| compound | symmetry | system | functional | result | observed |
|---|---|---|---|---|---|
| Li2O | Pnma | +1.2% biaxial strain in the (001) plane | PBEsol | atomic volume 7.7 A^3/atom | unstrained Li2O (Fm-3m): volume 8.23 Å³/atom (diffraction) |
| Pt2Ga3 on ZnO(10-10) | - | - | r2SCAN | interface energy 0.87 J/m2 | - |